DFT results

Formula  Space group  System  Theory  Remark  Result  experiment
ZnIn2TeS3  P1  -  r2SCAN+rVV10 and r2SCAN  signs depend on the cell's orientation  piezoelectric stress coefficient e11 -0.07 C m⁻²; piezoelectric stress coefficient e12 -0.05 C m⁻²; piezoelectric stress coefficient e13 -0.04 C m⁻²; piezoelectric stress coefficient e14 0.17 C m⁻²; piezoelectric stress coefficient e15 -0.03 C m⁻²; piezoelectric stress coefficient e16 -0.01 C m⁻²  -
P63/mmc Tl(0001) on Fm-3m Au(111)  -  -  r2SCAN+rVV10  -  work of interfacial separation 1.64 J/m2; minimum interfacial distance 2.80 Å; contact potential difference V_CPD -1.58 eV  -
Ca1 F8 Hf1 Li2  I-4  600 K  r2SCAN  -  κ_L,a 2.1 W/(m·K); κ_ph ∥ b 2.1 W/(m·K); lattice thermal conductivity along the c axis 2.3 W/(m·K)  -
Mn12 P3 Si1  P1  -  r2SCAN  -  average partial charge on manganese by Bader partitioning 0.41 e; average partial charge on silicon by Bader partitioning -0.89 e; average partial charge on phosphorus by Bader partitioning -1.36 e  -
Au1 Cs1 I4 O12  C2  -  r2SCAN  -  ⟨V_Bader⟩(Cs) 33.0 Å3; ⟨V_Bader⟩(Au) 19.6 Å3; ⟨V_Bader⟩(I) 17.5 Å3; ⟨V_Bader⟩(O) 16.0 Å3  -
As1 H1 Se2  P-1  -  r2SCAN+rVV10 shifted to the HSE06 gap  -  static refractive index n(0) 3.78; ε_inf 14.3; RI at 589 nm 3.31; long-wavelength birefringence 1.642; birefringence (λ = 589 nm) 0.276; energy at which direct absorption first reaches 1 per micrometre 0.49 eV  -
half-Heusler MgNiBi  -  -  r2SCAN  -  one-dimensional rms displacement of Mg atoms at 0 K 0.059 Å; one-dimensional rms displacement of Ni atoms at 0 K 0.046 Å; one-dimensional rms displacement of Bi atoms at 0 K 0.032 Å  -
Ni2 P2 S3 Se3  P1  -  r2SCAN+rVV10  -  in-plane conduction-band effective mass 2.4 m_0; m_e* (DOS) 3.6 m_0; CB effective density of states at 300 K 1.7e+20 cm⁻³; E(next same-spin CB) − E(lowest CB) 0.01 eV; effective mass of holes 2.8 m_0; in-plane hole mass 3.2 m_0  -
In1 Mo1 O4  Cmmm  -  r2SCAN+U shifted to the HSE06 gap  -  refractive index for 589 nm light polarised parallel to the a-axis 2.85; real part of the refractive index for E ∥ b at 589 nm 2.27; refractive index n in the crystallographic c direction at λ = 589 nm 2.67  -
Ca3Al2GaSi2NbO14  C2  -  HSE06  doubtful: it includes the strain energy of another functional's geometry  energy of mixing ΔE_mix (reference states: Ca3Al3Si2NbO14 and Ca3Ga3Si2NbO14, both in space group P321) 0.494 meV atom⁻¹  -
Cs2Se2O5  Cm  -  r2SCAN+rVV10  -  d_NN(Se–O) 1.66 Å; d_NN(Cs–O) 3.00 Å  -
Ba1 Ca1 Ge1  Pnma  -  r2SCAN with spin–orbit coupling  The undoped crystal's own electrons and holes change the coefficient by 10 μV/K or more up to 10¹⁹ per cm³ at 600 K and up to 10²⁰ at 900 K, and the second set's often at heavier doping and lower temperature too. Those values, of which some even have their sign reversed, hang on the gap, and on giving electrons and holes the same relaxation time. r2SCAN usually makes a gap too narrow. HSE06 gives these bands a gap of 0.68 eV  S_undoped(300 K) -380 μV/K; S_undoped(600 K) -234 μV/K; S_undoped(900 K) -188 μV/K  -
Mg6TiO8  Fm-3m  interstitial Ti  r2SCAN with HSE06 band edges  -  number of unpaired electrons in the +4 charge state 0.00; number of unpaired electrons in the +3 charge state 1; number of unpaired electrons in the +2 charge state 2  -
Fe1 Ga1 O5 Sr2  Cmc21  300 K  r2SCAN+U  -  wavenumber below which vibrational modes carry 50% of the heat current 57 cm⁻¹; wavenumber below which vibrational modes carry 90% of the heat current 200 cm⁻¹  -
orthorhombic GeS2  Fdd2  (111) surface, ending in S over Ge and S, from the bulk band edges  HSE06  -  E_vac − E_CBM 3.7 eV  -
KMgRhCl6  P312  -  HSE06  -  theoretical band gap 3.6 eV  -
BaMg2Bi2  I4/mmm  (101) surface, 8.8 Å film  PBEsol  -  surface formation energy 0.5 J/m2  -
K1 La1 S2  R-3m  CB electrons  HSE06 with spin–orbit coupling  -  Seebeck coefficient at 600 K and a carrier concentration of 1e+18 cm⁻³ -635 μV/K; Seebeck coefficient at 600 K and a carrier concentration of 1e+19 cm⁻³ -437 μV/K; Seebeck coefficient at 600 K and a carrier concentration of 1e+20 cm⁻³ -243 μV/K; Seebeck coefficient at 600 K and a carrier concentration of 1e+21 cm⁻³ -86 μV/K  -
Ag1 Bi1 Cl6 Tl1  C2  -  r2SCAN+rVV10  -  d_NN(Ag–Cl) 2.48 Å; d_NN(Bi–Cl) 2.62 Å; d_NN(Tl–Cl) 3.02 Å  -
Al1 Co2 Cu4  R3m  -  HSE06  -  density of states N(E) averaged over approximately E_F ± 0.2 eV 0.288 states/eV per atom; spin polarization near the Fermi level -23.51 %; largest local spin magnetic moment μ_spin 2.065 Bohr magnetons  -
Cd1 I6 Tl4  P4/mnc  -  revTPSS  -  theoretical direct gap E_g^dir 2.09 eV  optical gap 2.8 eV (at an unstated temperature)
antiperovskite K3OI  -  point defect F_{O}  HSE06  -  trap level E_t − E_v (+/0) 2.30 eV; donor ionization energy (+/0) 0.08 eV  -
Co3 Cu3 O16 Te2  P1  -  r2SCAN+U  One compound that might be among its lowest competing phases, Cu5Co19O32 (structure by analogy, space group R3m, with 56 atoms in its primitive cell), went uncalculated, so the energy above the hull may be too low  distance to the convex hull 134 meV atom⁻¹  -
AlGaP (68.75% Al)/GaP, coherently strained to (001)-oriented GaP  -  -  HSE06 with spin–orbit coupling  -  E_c(GaP) - E_c(Al0.6875Ga0.3125P) 0.420 eV; E_v(Al0.6875Ga0.3125P) - E_v(GaP) -0.404 eV; theoretical energy gap of Al0.6875Ga0.3125P 2.203 eV; theoretical energy gap of GaP 2.218 eV  -